Laboratory data

formula, source, volume of the unit cell
"Rb4PbBr6 (R-3c, hexagonal axes, 66 atoms per cell, diffraction)", measured, "2535 Å³, or 38.41 Å³ per atom"
"TlFeS2 (I-4m2, Z = 2, tetragonal unit cell)", measured, "187.9 Å³, or 23.49 Å³ per atom"
"GaH6C5NCl2 (P-1, Z = 4, 143 K, diffraction)", measured, "797.3 Å³, or 13.29 Å³ per atom"
"FeCuO2 (R-3m, hexagonal axes, Z = 3, diffraction)", measured, "136.9 Å³, or 11.41 Å³ per atom"
"Cs4PbI6 (trigonal R-3c, R-3c, hexagonal axes, 66 atoms per cell, 300 K, hexagonal setting, powder XRD)", measured, "3393 Å³, or 51.42 Å³ per atom"
"YbH2ClO2 (P21/m, Z = 2, 141 K, diffraction)", measured, "137.3 Å³, or 11.44 Å³ per atom"
"AuZn (CsCl type (B2), Pm-3m, Z = 1)", measured, "31.32 Å³, or 15.66 Å³ per atom"
"Nb2PS10 (P21212, Z = 4, 293 K, diffraction)", measured, "1283 Å³, or 24.67 Å³ per atom"
"B4C (R-3m, hexagonal axes, Z = 9, powder XRD)", measured, "327.5 Å³, or 7.28 Å³ per atom"
"C3H3ON (Pca21, 64 atoms per cell, 2 K, diffraction)", measured, "610.5 Å³, or 9.54 Å³ per atom"
"BaIn2Ir (Cmcm, 16 atoms per cell, diffraction)", measured, "411.4 Å³, or 25.71 Å³ per atom"
"EuF3 (Pnma, Z = 4, 293 K, X-ray diffraction)", measured, "204.3 Å³, or 12.77 Å³ per atom"
"MgSiO3 (Pnma, Z = 4, diffraction)", measured, "162.5 Å³, or 8.12 Å³ per atom"
"C20H22CuO4 (P-1, 47 atoms per cell, 200 K, diffraction)", measured, "440.9 Å³, or 9.38 Å³ per atom"
"V3H8N2O8 (P4bm, 42 atoms per cell, diffraction)", measured, "441.3 Å³, or 10.51 Å³ per atom"
"Ce9Sb5O5 (P4/n, Z = 2, diffraction)", measured, "978.4 Å³, or 25.75 Å³ per atom"
"EuNiO3 (Pnma, 20 atoms per cell, powder, 300 K, synchrotron X-ray diffraction)", measured, "217.9 Å³, or 10.89 Å³ per atom"
"SrMo6S8 (R-3, hexagonal axes, 45 atoms per cell, diffraction)", measured, "846.5 Å³, or 18.81 Å³ per atom"
"ZnCo2O4 (spinel, Fd-3m, 56 atoms per cell)", measured, "533 Å³, or 9.52 Å³ per atom"
"Cl (Cmce, 8 atoms per cell, 22 K, diffraction)", measured, "220.2 Å³, or 27.53 Å³ per atom"
"YPO4 (xenotime (zircon type), I41/amd, Z = 4, approximate, rounded value)", measured, "285.7 Å³, or 11.90 Å³ per atom"
"FeP2O6 (C2/c, 72 atoms per cell, 295 K, diffraction)", measured, "870.6 Å³, or 12.09 Å³ per atom"
"H6C5N2 (I-4, Z = 16, 123 K, diffraction)", measured, "2046 Å³, or 9.83 Å³ per atom"
"Cs6W11O36 (R-3c, hexagonal axes, Z = 6, diffraction)", measured, "5049 Å³, or 15.88 Å³ per atom"
"CdIn2S4 (spinel, Fd-3m, 56 atoms per cell)", measured, "1266 Å³, or 22.61 Å³ per atom"
"TmSnRh (P-62m, Z = 3, diffraction)", measured, "181.5 Å³, or 20.17 Å³ per atom"
"Ga2Tb (AlB2 type, P6/mmm, 3 atoms per cell)", measured, "62.83 Å³, or 20.94 Å³ per atom"
"LaAl20V2 (Fd-3m, 184 atoms per cell, 293 K, diffraction)", measured, "3127 Å³, or 16.99 Å³ per atom"
"V (Im-3m, 2 atoms per cell, diffraction)", measured, "27.73 Å³, or 13.86 Å³ per atom"
"CdAu (P31m, 18 atoms per cell, diffraction)", measured, "329.8 Å³, or 18.32 Å³ per atom"
"Na2ZnPHO5 (P21/c, Z = 4, 298 K, diffraction)", measured, "476.2 Å³, or 11.90 Å³ per atom"
"Pu5Ru3 (I4/mcm, Z = 4, diffraction)", measured, "666.5 Å³, or 20.83 Å³ per atom"